crystal  space group  case  experiment  method  remark  result
Be1 Ge1 N2  #4  -  -  HSE06  -  average volume per atom 9.1 Å³/atom
Eu1 Ni1 Si3  #107  -  -  BEEF-vdW  -  net spin moment 1.33 μ_B/atom
TiRuSi  Ima2  (231) surface  -  r²SCAN  -  surface energy σ 2.23 J m⁻²
Nb2 Se1  #12  -  -  r2SCAN+rVV10  -  net spin moment 0.00 μ_B/atom
Ag1 Cu1 Mg3 Y3 Zn1  #174  -  -  r²SCAN  -  formation energy from the elements -0.27 eV per atom
Al3 B6 Mn5 Ru1  #38  -  -  r²SCAN  -  calculated density 5.98 g/cm³; E_hull (compound itself excluded from the hull) 82 meV per atom; cohesive energy Ec 5.09 eV per atom; DOS at the Fermi level 0.34 per eV per atom
Na2 Np1 Te4 Y1  #10  -  -  r2SCAN+rVV10  -  average Bader volume of Na 10.1 Å3; average Bader volume of Y 16.6 Å3; average Bader volume of Np 23.6 Å3; average Bader volume of Te 48.8 Å3
S4 Si1 Sr2  #11  -  band gap = 4.35 eV (monoclinic P21/m, powder, diffuse reflectance)  DSH  -  calculated E_gap 4.81 eV
Ca1 Cl6 Rb2 V1  #225  -  -  r2SCAN+U+rVV10 shifted to the HSE06 gap  -  refractive index extrapolated to infinite wavelength 1.69; optical permittivity ε_opt 2.84; 589 nm refractive index 1.71; νd 45; direct absorption edge (α = 1 μm⁻¹) 5.24 eV; calculated E_onset − Eg 0.97 eV
Co2 Ni1 Ru3  #38  -  -  SevenNet-l3i5 (machine-learned potential)  -  formation energy from the elements 0.13 eV per atom
Cd1 Pd1 Rh1 Zn1  #216  -  -  PBEsol  -  formation energy from the elements -0.32 eV per atom
Cu2 In1 Rh1  #123  -  -  r²SCAN  -  average volume per atom 14.2 Å³/atom
As3 Mg2 P1 Sn2  #5  temperature: 900, bands: hse06, carriers: electrons, doping: 19  -  perturbation theory (r2SCAN)  -  ε∞ used in AMSET 9.3
Ag2 S2 Se1 Zr1  #12  -  -  r²SCAN  -  centroid of the occupied S 3p PDOS (E_VBM = 0) -2.96 eV
Au1 Cl3 Li4  #221  -  -  HSE06  -  average volume per atom 17.8 Å³/atom
C7H6CuMo2N4O7  #2  -  -  r2SCAN + SOC  -  m_orb(Cu) for M ∥ [1 0.34 −0.22] 0.022 μB; μ_orb of Cu (spins ∥ [1 −2 −1]) 0.025 μB
Al2 O6 Pb1 Sn1  #38  -  -  CAM-B3LYP  -  calculated E_gap 5.66 eV
As2 O4 Zn1  #14  Dy(Zn)  -  r2SCAN+rVV10 with HSE06 band edges  4f levels left out  (+1/0) charge transition level above the VBM 3.48 eV; (+1/0) charge transition level below the CBM 1.36 eV; (0/-1) charge transition level above the VBM 3.63 eV; (0/-1) charge transition level below the CBM 1.22 eV
Ba2AgAu6  Pm  -  -  r²SCAN  -  calculated E_gap 0.00 eV
Th7Ge2S6  Fm-3m  -  -  r²SCAN  -  formation energy from the elements -1.78 eV per atom
As1 Sb2 Se2  #12  -  -  HSE06 + SOC  -  ratio of electrical conductivity to relaxation time at 300 K without doping 0.0059 ×10¹⁸ per Ω m s; ratio of electrical conductivity to relaxation time at 600 K without doping 0.24 ×10¹⁸ per Ω m s; ratio of electrical conductivity to relaxation time at 900 K without doping 1.1 ×10¹⁸ per Ω m s
Ir5 Ru1  #65  193Ir Mössbauer spectrum  -  r²SCAN  -  average Mössbauer isomer shift (IS) referenced to iridium metal 0.27 mm/s
Sr0.375Ca0.625SiO3  #2  disordered solid solution  -  HSE06  -  calculated fundamental gap including spin–orbit effects 6.38 eV; calculated lowest direct bandgap 6.39 eV; calculated bandgap bowing coefficient b 0.26 eV
Ag3 Co3 Ni2  #65  -  -  PBEsol  -  calculated density 10.05 g/cm³; mean nearest-neighbour (NN) spacing 2.566 Å; lattice parameter a 7.345 Å; b 7.423 Å; c-axis length 3.746 Å; mean bond length at the Ni site for 12-fold coordination 2.624 Å
Ag3 Si2 Sr1  #191  -  -  HISS  -  mean density of states in a window of roughly ±0.2 eV centred on EF 0.424 states/eV per atom
Cs2 F8 K1 Sn1  #10  119Sn Mössbauer spectrum  -  r²SCAN  -  isomer shift at Sn nuclei (CaSnO3 or SnO2 standard) -0.25 mm/s; electric quadrupole splitting at the tin nucleus -0.55 mm/s; Vzz at the Sn nucleus 6.24 ×10²¹ V/m²; tin electric field gradient (EFG) asymmetry parameter 0.64
Ba1 Ca1 F7 Mo1  #14  -  -  r2SCAN+U  -  formation energy from the elements -3.65 eV per atom
4H-AlN  -  -  -  r²SCAN  -  average volume per atom 10.4 Å³/atom
As2 Ca1 La1 Pt2  #164  -  -  HSE06  -  average volume per atom 21.9 Å³/atom
Ir1 Ru1 Si2 Y1  #119  -  -  r²SCAN  -  formation energy from the elements -1.11 eV per atom
BaAl2P2  P21/c  -  -  r²SCAN  -  square root of the a-axis mean-square displacement of P at 298 K 0.091 Å; root-mean-square displacement of phosphorus atoms along b at 298 K 0.095 Å; rms thermal displacement of P atoms parallel to c at 298 K 0.092 Å
SrTa2N2  R-3m  (01-18) surface  -  r²SCAN  -  surface energy σ 1.21 J m⁻²